Calculated properties

## Pr2SbO5F in P2_1/c, no. 14
r2SCAN results
volume per atom: 13.2 Å³/atom

## RuRh2Al3 in P4/mmm, no. 123
r2SCAN+rVV10+SOC results
volume per atom: 13.1 Å³/atom

## Cu2Al2Se2TeS in P1
PET-OMAD-S (machine-learned potential) results
volume per atom: 21.7 Å³/atom

## FePt3 in I4/mmm, no. 139, under biaxial strain of -0.75% in the (001) plane
PBEsol results
volume per atom: 14.2 Å³/atom
experiment: unstrained FePt3 (Pm-3m): volume 14.42 Å³/atom (diffraction)

## La2Mg12In7 in P-3, no. 147
r2SCAN results
volume per atom: 25.2 Å³/atom

## Sr2Pt7Ga12 in P-6, no. 174
r2SCAN results
volume per atom: 17.5 Å³/atom

## MnBeB3 in Pmn2_1, no. 31
r2SCAN results
volume per atom: 7.5 Å³/atom

## GaAl3As2P2 in P3m1, no. 156
HSE06 results
volume per atom: 21.7 Å³/atom

## LaPoCl in P4/nmm, no. 129
r2SCAN+rVV10 results
volume per atom: 29.6 Å³/atom

## ScAl2Ge in I4/mmm, no. 139
r2SCAN results
volume per atom: 17.3 Å³/atom

## TaPd2 in Fmmm
HISS results
volume per atom: 15.6 Å³/atom
experiment: TaPd2 (Immm): volume 15.36 Å³/atom (diffraction)

## Li3AgCl4 in R3m, no. 160
PBEsol results
volume per atom: 21.4 Å³/atom

## CsAlTe2 in C2/c, no. 15
r2SCAN+rVV10 results
volume per atom: 40.0 Å³/atom

## Sn2BiSbTe5 in Cm, no. 8
r2SCAN results
volume per atom: 34.9 Å³/atom

## Pd4Au3Ga in I4/mmm
r2SCAN+rVV10 results
volume per atom: 15.5 Å³/atom

## Bi2CuPtO6 in P2_1/c, no. 14
r2SCAN+U results
volume per atom: 13.0 Å³/atom